Simulation summary

| crystal | symmetry | case | experiment | theory | result |
|---|---|---|---|---|---|
| rhombohedral magnesium indium telluride MgIn$_{2}$Te$_{4}$ | R$\bar{3}$m | - | - | r2SCAN+rVV10 shifted to the HSE06 gap | refractive index at 589 nm (across c) 3.02; refractive index at 589 nm (along c) 3.62 |
| orthorhombic strontium copper oxide Sr$_{2}$CuO$_{3}$ | Immm | - | ordered moment 0.06 μB (orthorhombic chain cuprate, single crystal, for Cu, muon spin rotation and neutron diffraction) | HSE06 hybrid DFT | sizes of the largest moments within atomic spheres (Cu) 0.63 μB |
| tetragonal Cl$_{2}$F$_{2}$Fr$_{2}$Hg | I4/mmm | - | - | r2SCAN+rVV10 | nearest neighbours (Hg–F) 2.47 Å; nearest neighbours (Hg–Cl) 2.48 Å; nearest neighbours (Fr–F) 3.16 Å |
| tetragonal AgOTeY (102) | P4/nmm | - | - | r2SCAN meta-GGA | surface energy 0.57 J/m² |
| tetragonal calcium manganese germanide CaMnGe | P4/nmm | - | - | r2SCAN meta-GGA | net magnetic moment 0.00 μB per atom |
| ZnBeTe2 | Pmn21 | N on Te's site, site 2a at 0 0.43 0.86 | - | r2SCAN+rVV10 with HSE06 band edges | transition level above valence band (0/-1) 0.06 eV; transition level below conduction band (0/-1) 2.51 eV |
| hafnium tin sulfide HfSn$_{2}$S$_{6}$ | - | free-standing 2D crystal | - | r2SCAN meta-GGA | formation energy -0.89 eV per atom |
| rhombohedral Ca$_{3}$MgZn$_{8}$ intermetallic | R3m | - | - | r2SCAN meta-GGA | formation energy -0.25 eV per atom |
| trigonal cesium zirconium fluoride Cs$_{2}$ZrF$_{6}$ | P$\bar{3}$m1 | - | - | r2SCAN meta-GGA | quadrupole coupling size (Zr) 18.1 MHz; highest NQR line (Zr) 5.42 MHz; field gradient Vzz (F) 2.06 ×10²¹ V/m²; field gradient's asymmetry (F) 0.30 |
| monoclinic HKO | P2$_{1}$/c | - | HKO (P21/m): formation enthalpy -425.85 kJ/mol, or -1.4712 eV/atom (298 K) | PET-OMat (a learned potential that was trained on PBE), at its own relaxed structure and not DFT's | formation energy -1.33 eV per atom |
| monoclinic C$_{3}$H$_{9}$ISn | P2$_{1}$/m | at p = 3 GPa | - | r2SCAN+D3(BJ) | change in volume -20.81 % |
| orthorhombic Se$_{2}$Si | Ibam | F substitutional on Se | - | HSE06 hybrid DFT | zero phonon line (electron capture at charge +1) 1.41 eV |